Computed values

Compound  Space group  experimental value  Theory  Computed band gap [eV]
SrSiN2  No. 14  optical gap = 4.2 eV (roughly, at an unstated temperature)  hybrid DFT (HSE06)  4.08